Task: estimate the DFT (PBEsol) result for LaMoN₃ (Pmc2₁, orthorhombic) (-0.8% strain applied along the [010] axis).
Answer: calculated Eg 0.30 eV

Task: estimate the HSE06 hybrid DFT result for Sc₂S₃ (010) (C2/c, monoclinic) (slab thickness = 21.7 Å).
Answer: calculated Eg 2.15 eV
Experimentally, bulk Sc2S3 (Fddd) has a band gap of 2.53 eV (powder, diffuse reflection spectroscopy).